Simulation summary

PET-MAD-S 1.6+D3(BJ) (machine-learned potential) run on RbZnP (space group #194) finished: volume per atom = 25.3 Å^3/atom
hybrid DFT (HSE06) run on Ag2HgSiSe3Te (space group #8), biaxially strained by -1.5% in the (010) plane finished: volume per atom = 27.0 Å^3/atom
DFT (LDA) run on MgZrCo (space group #63) finished: volume per atom = 17.6 Å^3/atom
DFT (r2SCAN) run on NiPt2Zn (space group #47) finished: volume per atom = 13.7 Å^3/atom
DFT (r2SCAN) run on ZnZr8N4 (space group I4/m) finished: volume per atom = 16.2 Å^3/atom
r2SCAN+rVV10 run on BiScSe2 (space group #166) finished: volume per atom = 27.2 Å^3/atom
WC run on Cd2Mg3ZnS6 (space group #8) finished: volume per atom = 23.2 Å^3/atom
DFT (LDA) run on TiSnTaSe6 (space group P3m1) finished: volume per atom = 21.6 Å^3/atom
PET-MAD-S 1.6 (machine-learned potential) run on Ca2Au2AsP (space group #156) finished: volume per atom = 21.7 Å^3/atom
r2SCAN+U run on CaB2O4 (space group #14) finished: volume per atom = 9.0 Å^3/atom [lab value: CaB2O4 (Pccn): volume = 10.35 Å³/atom (diffraction)]
optPBE-vdW run on CaPb2SnTe4 (space group #10) finished: volume per atom = 34.7 Å^3/atom
revPBE run on CeMoO4Cl (space group #7) finished: volume per atom = 16.8 Å^3/atom [lab value: volume = 15.71 Å³/atom (297 K, diffraction)]
DFT (r2SCAN) run on Ca5MgS6 (space group C2/m) finished: volume per atom = 22.2 Å^3/atom
DFT (r2SCAN) run on ScVRu2 (space group #123) finished: volume per atom = 14.8 Å^3/atom
DFT (r2SCAN) run on Y6SiS5 (space group #12) finished: volume per atom = 21.9 Å^3/atom
hybrid DFT (HSE06) run on InCu (space group #194) finished: volume per atom = 19.2 Å^3/atom